cubic perovskite SrFeO3 (Pm-3m); r2SCAN; magnetization 0.82 T; spin polarization at the Fermi level 13 %; vs experiment: saturation moment per atom 0.7 μB (in a saturating field, 4 K, pulsed-field magnetization along [111])
tetragonal La₅Si₂Sb (No. 140); r2SCAN; magnetization 0.098 T; spin polarization at the Fermi level 40 %
KCuP3O9 (P1); r2SCAN+U; magnetization 0.056 T
orthorhombic V₂WCr₂ (No. 63); r2SCAN; magnetization 0.085 T; spin polarization at the Fermi level -25 %